Simulation summary

Compound & Space group & System & Functional & Remark & Result & lab value \\
\hline
zinc-blende InP & F-43m & +1.5% uniaxial strain along [001] & DFT (PBEsol) & - & minimum optical phonon frequency ω$_{min}$ at the Γ point (imaginary modes negative) 292.8 cm-1; isotropic average of the lattice thermal conductivity tensor at 300 K 62.77 W/m·K; phonon thermal conductivity κ$_{ph}$ in the plane normal to c at 300 K 61.34 W/m·K; lattice thermal conductivity parallel to c (300 K) 65.64 W/m·K; average κ$_{L}$ at 300 K (isotopically pure) 63.40 W/m·K & unstrained InP (F-43m): thermal conductivity = 68 W/(m K) (300 K, handbook value); unstrained InP (cubic, F-43m): thermal conductivity = 70 W/(m K), thermal conductivity = 68 W/(m K) (300 K) \\
rhombohedral ScYN$_{2}$ & R3m & - & DFT (PBEsol) & - & minimum optical phonon frequency ω$_{min}$ at the Γ point (imaginary modes negative) 111.8 cm-1; ε$_{∞}$ (isotropic average) 6.805; mean long-wavelength refractive index 2.609; Δn (n$_{e}$ − n$_{o}$) -0.023 & - \\
cubic scandium mononitride & - & +2.25% biaxial strain in (001), no Poisson relaxation & DFT (PBEsol) & - & minimum optical phonon frequency ω$_{min}$ at the Γ point (imaginary modes negative) 230.8 cm-1 & - \\
orthorhombic In$_{2}$GaN$_{3}$ & Immm & - & MACE-MPA-0 (machine-learned potential) & - & minimum optical phonon frequency ω$_{min}$ at the Γ point (imaginary modes negative) -156.5 cm-1 & - \\
IrNi3Si8 & P4/mmm & - & GFN1-xTB (tight binding) & - & minimum optical phonon frequency ω$_{min}$ at the Γ point (imaginary modes negative) -114.2 cm-1 & - \\
Hf2TaC2N & P3m1 & - & PET-OMAD-S (machine-learned potential) & - & minimum optical phonon frequency ω$_{min}$ at the Γ point (imaginary modes negative) 99.42 cm-1 & - \\
osbornite (titanium mononitride) & - & ε_[110] = -3.6%, uniaxial & DFT (r2SCAN) & - & minimum optical phonon frequency ω$_{min}$ at the Γ point (imaginary modes negative) 505.4 cm-1 & - \\
trigonal BeZnS$_{2}$ & P3m1 & - & PET-MAD-S 1.6 (machine-learned potential) & - & minimum optical phonon frequency ω$_{min}$ at the Γ point (imaginary modes negative) 112.3 cm-1 & - \\
SnZnTe$_{2}$ & - & atomically thin sheet & DFT (PBEsol) & - & minimum optical phonon frequency ω$_{min}$ at the Γ point (imaginary modes negative) 25.57 cm-1 & - \\
tetragonal ordered AlAs$_{0.5}$Sb$_{0.5}$ & P$\bar{4}$m2 & (001)-plane biaxial strain: +2% & rSCAN & - & minimum optical phonon frequency ω$_{min}$ at the Γ point (imaginary modes negative) 89.10 cm-1 & - \\
Hg2S & Pn-3m & - & DFT (PBEsol) & - & minimum optical phonon frequency ω$_{min}$ at the Γ point (imaginary modes negative) -248.9 cm-1 & - \\
hexagonal boron nitride & - & (0001)-plane biaxial strain: +0.75% & rev-vdW-DF2 & - & minimum optical phonon frequency ω$_{min}$ at the Γ point (imaginary modes negative) 37.27 cm-1 & - \\
tetragonal HfTaNbN$_{3}$ & I4mm & - & PET-MAD-S 1.6 (machine-learned potential) & - & minimum optical phonon frequency ω$_{min}$ at the Γ point (imaginary modes negative) 101.5 cm-1 & - \\
tetragonal Sb$_{2}$AlP$_{3}$ & I$\bar{4}$m2 & - & DFT (LDA) & - & minimum optical phonon frequency ω$_{min}$ at the Γ point (imaginary modes negative) -36.76 cm-1 & - \\
rock-salt titanium monocarbide & Fm$\bar{3}$m & (110)-plane biaxial strain: +0.8% & GFN1-xTB (tight binding) & - & minimum optical phonon frequency ω$_{min}$ at the Γ point (imaginary modes negative) 356.0 cm-1 & - \\
InAlP2 & P3m1 & - & r2SCAN+D4 & - & minimum optical phonon frequency ω$_{min}$ at the Γ point (imaginary modes negative) 79.81 cm-1 & - \\
tetragonal TiMoN & I$\bar{4}$m2 & - & PET-OMAD-S (machine-learned potential) & - & minimum optical phonon frequency ω$_{min}$ at the Γ point (imaginary modes negative) 185.3 cm-1 & - \\
RuOCl2 & - & sheet, +1% biaxial strain in its plane & DFT (PBE) & - & minimum optical phonon frequency ω$_{min}$ at the Γ point (imaginary modes negative) 129.7 cm-1 & - \\
hexagonal TiNb$_{2}$CN$_{2}$ & P$\bar{6}$m2 & - & DFT (r2SCAN) & - & minimum optical phonon frequency ω$_{min}$ at the Γ point (imaginary modes negative) 135.0 cm-1 & - \\
rhombohedral NaPCO & R3m & - & SevenNet-0 (machine-learned potential) & - & minimum optical phonon frequency ω$_{min}$ at the Γ point (imaginary modes negative) 48.88 cm-1 & - \\
YGa2 & P6/mmm & - & DFT (PBEsol) & - & minimum optical phonon frequency ω$_{min}$ at the Γ point (imaginary modes negative) 35.12 cm-1 & - \\
tetragonal MoW$_{2}$ & I4/mmm & in the NbW$_{2}$ lattice & DFT (PBEsol) & - & minimum optical phonon frequency ω$_{min}$ at the Γ point (imaginary modes negative) 136.8 cm-1; phonon-limited basal-plane resistivity at 300 K 6.483 μΩ-cm; c-axis electron-phonon resistivity at 300 K 6.671 μΩ-cm; electron-phonon mass enhancement parameter λ 0.348; electron MFP at 300 K 13.56 nm & - \\
half-Heusler VFeSb & - & - & DFT (PBEsol) & - & minimum optical phonon frequency ω$_{min}$ at the Γ point (imaginary modes negative) 223.1 cm-1; isotropic average of the lattice thermal conductivity tensor at 300 K 23.49 W/m·K; average κ$_{L}$ at 300 K (isotopically pure) 23.72 W/m·K & thermal conductivity = 13 W/(m K) (300 K) \\
hexagonal tantalum diboride & - & - & DFT (PBEsol) & - & minimum optical phonon frequency ω$_{min}$ at the Γ point (imaginary modes negative) 412.3 cm-1; phonon-limited basal-plane resistivity at 300 K 9.556 μΩ-cm; c-axis electron-phonon resistivity at 300 K 9.463 μΩ-cm; electron-phonon mass enhancement parameter λ 0.865; electron MFP at 300 K 6.610 nm & resistivity = 37 μΩ cm (hexagonal), resistivity = 37.4 μΩ cm (298 K, probably sintered sample) \\
tetragonal ordered In$_{0.5}$Sc$_{0.5}$N & P$\bar{4}$m2 & - & PET-OMat-S (machine-learned potential) & - & minimum optical phonon frequency ω$_{min}$ at the Γ point (imaginary modes negative) 156.4 cm-1 & - \\
hexagonal lanthanum lutetium oxide & P$\bar{6}$m2 & - & DFT (PBEsol) & - & minimum optical phonon frequency ω$_{min}$ at the Γ point (imaginary modes negative) 83.31 cm-1; ε$_{∞}$ (isotropic average) 3.737; isotropic average of the lattice thermal conductivity tensor at 300 K 11.19 W/m·K; phonon thermal conductivity κ$_{ph}$ in the plane normal to c at 300 K 9.306 W/m·K; lattice thermal conductivity parallel to c (300 K) 14.96 W/m·K; average κ$_{L}$ at 300 K (isotopically pure) 11.20 W/m·K & - \\
cubic RuPtAgGa & F$\bar{4}$3m & - & DFT (PBEsol) & - & minimum optical phonon frequency ω$_{min}$ at the Γ point (imaginary modes negative) 128.5 cm-1; electron-phonon mass enhancement parameter λ 0.402; electron MFP at 300 K 4.534 nm & - \\
trigonal TaHf$_{2}$C$_{3}$ & P$\bar{3}$m1 & - & DFT (r2SCAN) & - & minimum optical phonon frequency ω$_{min}$ at the Γ point (imaginary modes negative) 99.22 cm-1 & - \\
tetragonal LiBPbO$_{4}$ & I$\bar{4}$ & in the LiBGeO$_{4}$ lattice & DFT (PBEsol) & - & minimum optical phonon frequency ω$_{min}$ at the Γ point (imaginary modes negative) 139.9 cm-1; ε$_{∞}$ (isotropic average) 4.545; mean long-wavelength refractive index 2.132; Δn (n$_{e}$ − n$_{o}$) 0.103 & - \\
rhombohedral ScBi$_{2}$FeO$_{6}$ & R3 & (0001)-plane biaxial strain: +2.25% & PET-OMat-S (machine-learned potential) & not the ground state & minimum optical phonon frequency ω$_{min}$ at the Γ point (imaginary modes negative) 70.92 cm-1 & - \\
trigonal ordered GaTe$_{0.5}$Se$_{0.5}$ & P$\bar{3}$m1 & under uniaxial strain of +1.5% in the [1$\bar{1}$00] direction, other dimensions fixed & MACE-MPA-0+D3(BJ) (machine-learned potential) & - & minimum optical phonon frequency ω$_{min}$ at the Γ point (imaginary modes negative) 22.09 cm-1 & - \\
ScInAl2O6 & R3 & +2% biaxial strain in the (11-20) plane & MACE-MPA-0 (machine-learned potential) & - & minimum optical phonon frequency ω$_{min}$ at the Γ point (imaginary modes negative) 163.8 cm-1 & - \\